DFT results

At the r²SCAN level, Rb2PdF6 in Fm-3m shows a formation energy of -2.3 eV per atom.
According to PET-OMAD-S (machine-learned potential), niobium monophosphide in #109 has a single-crystal elastic constant C44 of 91.17 GPa, a VRH Poisson's ratio of 0.276, a longitudinal wave velocity of the polycrystalline aggregate of 6.752 km s⁻¹, an aggregate shear-wave velocity V$_S$ of 3.757 km s⁻¹ and a Debye temperature Θ$_D$ from the average sound velocity of 498.8 K. Measurements on it find a C44 of 109 GPa (tetragonal non-centrosymmetric, single crystal, 77 K, ultrasound pulse-echo).
According to optB86b-vdW, aluminium antimonate in #65 has a crystallographic density D$_x$ of 5.65 g cm⁻³ and an energy relative to competing phases of 5 meV per atom.
According to GGA-PBE, LaIr in Cmcm has a magnetic moment of 0.0 μB/atom.
At the r²SCAN level, Cu$_2$Ge$_2$Sr in #139 shows a magnetic moment of 0.0 μB/atom.
According to r²SCAN, Au$_3$Hf$_6$Rh$_4$Sn$_7$ in #146 has a crystallographic density D$_x$ of 10.84 g cm⁻³, an energy of cohesion of 5.26 eV per atom and a density of states at the Fermi energy of 0.51 per eV per atom.
At the r²SCAN level, IrNaO$_6$Sb in #13 shows a theoretical bandgap of 0.5 eV.
At the PET-MAD-S 1.6 (machine-learned potential) level, Al4AsSb3 in P-4m2 shows a lowest zone-centre optic mode frequency (negative when imaginary) of 61.52 cm⁻¹.
At the GGA-PBE level, OSnU$_3$ in #221 shows a crystallographic density D$_x$ of 13.68 g cm⁻³, an energy relative to competing phases of 251 meV per atom, an energy of cohesion of 5.79 eV per atom and a density of states at the Fermi energy of 2.41 per eV per atom.
According to GGA-PBEsol, W2Nb in P-3m1 (on the lattice of W2Mo) has a resistivity ρ at 300 K of 3 uOhm cm.
At the VASP (PBEsol with hybrid band edges) level, GaSe with 10^17.6 nitrogen dopant atoms per cubic centimetre, synthesized at 900 °C with the anion share set to 1 (remark: in holes, at the solubility limit; an upper limit) shows a log10 of the doping limit in cm⁻³ of 0.0000.
According to PET-OMat-S (machine-learned potential), As$_2$Ga$_2$InP in #119 has a G$_H$ of 33.68 GPa, a modulus of elasticity (Hill average) of 85.02 GPa, a single-crystal elastic constant C11 of 109.9 GPa, a single-crystal elastic constant C12 of 23.34 GPa, a single-crystal elastic constant C13 of 44.52 GPa and a single-crystal elastic constant C33 of 91.64 GPa.